Simulation summary

B2 AlRu
functional: PBEsol
single-crystal elastic constant C44: 137.0 GPa
Hill-averaged Poisson ratio: 0.276
vL (polycrystal): 6.830 km s⁻¹
vt (polycrystal): 3.801 km s⁻¹
θD from the mean sound velocity: 533.5 K
measured: Poisson's ratio = 0.28 (polycrystal, experimental column of Table 8)